DFT results

Calculations on Be2I3Br [C2] with r2SCAN+rVV10 yield a shear modulus of 12 GPa and a Young's modulus of 29 GPa.
Calculations on Rb2Au3As2 [No. 164] with r2SCAN+rVV10 yield a shear modulus of 5 GPa and a Young's modulus of 14 GPa.
With r²SCAN, we obtain for Gd3Al2CN3 [No. 160] a shear modulus of 88 GPa and a Young's modulus of 217 GPa.
With r²SCAN, we obtain for CoSiP [No. 31] (no spin) a shear modulus of 68 GPa and a Young's modulus of 180 GPa.
With PBE, we obtain for Li2CuP [No. 194] a shear modulus of 45 GPa and a Young's modulus of 109 GPa.
With r²SCAN, we obtain for Ni2SnGe [Pmmn] a shear modulus of 41 GPa and a Young's modulus of 111 GPa.
Calculations on Zr2Co2BeSi [No. 26] with r²SCAN yield a shear modulus of 84.2 GPa and a Young's modulus of 214 GPa.
Calculations on TlCa2BiO6 [No. 14] with r²SCAN yield a shear modulus of 49 GPa and a Young's modulus of 130 GPa.
With r²SCAN, we obtain for La3TlC [No. 221] a shear modulus of 39 GPa and a Young's modulus of 96 GPa.
Calculations on 1T-HfTe2 [No. 164] with r2SCAN+rVV10 yield a shear modulus of 21 GPa and a Young's modulus of 50 GPa.
Calculations on Pd6PtHg2Tl [No. 65] with r²SCAN yield a shear modulus of 32 GPa and a Young's modulus of 90 GPa.
Calculations on RbNaCu2O4 [No. 2] with r2SCAN+rVV10 yield a shear modulus of 22 GPa and a Young's modulus of 58 GPa.
With r2SCAN+U, we obtain for Fe2ScOsO8 [No. 65] a shear modulus of 82.7 GPa and a Young's modulus of 216 GPa.
With r²SCAN, we obtain for RbAgCl2 [No. 205] a shear modulus of 3 GPa and a Young's modulus of 9 GPa.
Calculations on Al3CrO6 [No. 2] with r2SCAN+U yield a shear modulus of 150.4 GPa and a Young's modulus of 376 GPa.
Calculations on α-Nd with r²SCAN yield a shear modulus of 18 GPa and a Young's modulus of 45 GPa. Experimentally, it has a shear modulus of 16.3 GPa (4-layer polytype, single crystal, Hill average of measured single-crystal constants) and a Young's modulus of 41.4 GPa (hexagonal).